Formula, Space group, System, Theory, Result, observed
Li2PbF6, P-31m, element: Pb, "r2SCAN, harmonic, at constant volume", r2SCAN harmonic phonon heat capacity at 298 K 188.1 J/(mol K), -
delafossite copper indium oxide (CuInO2), -, at 1.5 GPa, GGA-PBEsol, softest optical mode frequency at q = 0 (negative if unstable) 124.7 1/cm; mean linear expansion coefficient α at 300 K 3.552 ppm/K; linear thermal expansion coefficient perpendicular to the c axis at 300 K 4.388 ppm/K; αc at 300 K 1.880 ppm/K; Grüneisen constant γ at 300 K 0.578; molar heat capacity at constant pressure and 300 K 80.36 J/(mol K), -
Rb2AgBi, Cmcm, element: Rb, "r2SCAN, harmonic", ratio of upper to lower edge energy of the lowest-energy phonon gap with the r2SCAN meta-GGA (taken as 1 if gapless) 1.48; zero-point energy (r2SCAN) 12.1 meV atom⁻¹; phonon entropy at 298 K calculated with r2SCAN 228.8 J/(mol K); centroid of the Rb-projected phonon DOS calculated with r2SCAN 61 1/cm; Rb-sublattice mean force constant at the r2SCAN level 20 N/m; 1D u_rms(Rb) at 0 K (r2SCAN) 0.0611 Å, -
LuTiH4, P4/mmm, -, GGA-PBEsol, mean linear expansion coefficient α at 300 K 5.689 ppm/K; Grüneisen constant γ at 300 K 1.033; molar heat capacity at constant pressure and 300 K 60.42 J/(mol K); absolute entropy at 298.15 K 70.56 J/(mol K), -
SrMg2Bi2, P-3m1, -, "r2SCAN+rVV10, harmonic", ratio of upper to lower edge energy of the lowest-energy phonon gap with the r2SCAN meta-GGA (taken as 1 if gapless) 1.07; zero-point energy (r2SCAN) 24.3 meV atom⁻¹; phonon entropy at 298 K calculated with r2SCAN 205.5 J/(mol K), -
PH4Cl, F-43m, -, "a learned potential, harmonic, on a structure that the potential relaxed and DFT didn't", "first phononic band gap edge ratio from a machine-learned interatomic potential (upper/lower, 1 when there is no gap) 1.99; MLIP zero-point energy E_ZPE 181.0 meV atom⁻¹; vibrational entropy at 298 K by a learned potential 103.8 J/(mol K)", -
ZrTaCN, P4/mmm, -, PET-OMAD-S (machine-learned potential), softest optical mode frequency at q = 0 (negative if unstable) 166.6 1/cm; mean linear expansion coefficient α at 300 K 5.734 ppm/K; linear thermal expansion coefficient perpendicular to the c axis at 300 K 6.329 ppm/K; αc at 300 K 4.546 ppm/K; Grüneisen constant γ at 300 K 1.668; molar heat capacity at constant pressure and 300 K 76.72 J/(mol K), -
HfGeSi, Cmcm, element: Ge, "PET-OMAD, harmonic (on a structure that the potential relaxed and DFT didn't)", MLIP zero-point energy E_ZPE 36.5 meV atom⁻¹; vibrational entropy at 298 K by a learned potential 90.9 J/(mol K); MLIP harmonic CV(298 K) 68.7 J/(mol K); centroid of the Ge partial VDOS from a machine-learned force field (MLFF) 167 1/cm; rms displacement of Ge along one axis at 298 K from a machine-learned potential 0.073 Å, -
A15 Ta3Sb, -, -, GGA-PBEsol, mean linear expansion coefficient α at 300 K 6.964 ppm/K; Grüneisen constant γ at 300 K 1.906; molar heat capacity at constant pressure and 300 K 98.04 J/(mol K); absolute entropy at 298.15 K 146.12 J/(mol K), -
hcp scandium (Sc), -, -, GGA-PBEsol, softest optical mode frequency at q = 0 (negative if unstable) 135.9 1/cm; mean linear expansion coefficient α at 300 K 8.789 ppm/K; Grüneisen constant γ at 300 K 0.864; molar heat capacity at constant pressure and 300 K 25.10 J/(mol K); absolute entropy at 298.15 K 34.01 J/(mol K), "linear thermal expansion coefficient = 10 10⁻⁶/K, Grüneisen parameter = 1.16 (hcp (α), 298 K), heat capacity = 25 J/(mol K) (hexagonal, 298 K), standard entropy = 8.28 cal/(mol K) (α, 298 K)"
InB3P4, P-43m, -, PET-OMAD-S (machine-learned potential), mean linear expansion coefficient α at 300 K 3.005 ppm/K; Grüneisen constant γ at 300 K 0.548; molar heat capacity at constant pressure and 300 K 145.68 J/(mol K); absolute entropy at 298.15 K 133.60 J/(mol K), -
rock-salt LaP, Fm-3m, -, GGA-PBEsol, mean linear expansion coefficient α at 300 K 8.833 ppm/K; Grüneisen constant γ at 300 K 1.406; molar heat capacity at constant pressure and 300 K 47.78 J/(mol K); absolute entropy at 298.15 K 67.18 J/(mol K), "heat capacity = 44.36 J/(mol K) (single crystal, 300 K, relaxation calorimetry)"
KNa2Be3Sb3, P-62m, element: Na, "PBEsol, harmonic, at constant volume", PBEsol harmonic phonon heat capacity CV at 298 K 198.0 J/(mol K), -
SrGaSiH, P3m1, -, PET-OMAD-S (machine-learned potential), softest optical mode frequency at q = 0 (negative if unstable) 127.7 1/cm; mean linear expansion coefficient α at 300 K 17.73 ppm/K; linear thermal expansion coefficient perpendicular to the c axis at 300 K 6.311 ppm/K; αc at 300 K 40.58 ppm/K; Grüneisen constant γ at 300 K 1.484; molar heat capacity at constant pressure and 300 K 77.20 J/(mol K), -
NaLi3S2O8, P-3, -, "a learned potential, harmonic, on a structure that the potential relaxed and DFT didn't", "first phononic band gap edge ratio from a machine-learned interatomic potential (upper/lower, 1 when there is no gap) 1.19; MLIP zero-point energy E_ZPE 90.1 meV atom⁻¹; vibrational entropy at 298 K by a learned potential 253 J/(mol K)", -
W2Al3, I4/mmm, -, PET-OMAD-S (machine-learned potential), softest optical mode frequency at q = 0 (negative if unstable) 110.6 1/cm; mean linear expansion coefficient α at 300 K 7.716 ppm/K; Grüneisen constant γ at 300 K 1.501; molar heat capacity at constant pressure and 300 K 113.05 J/(mol K); absolute entropy at 298.15 K 136.40 J/(mol K), -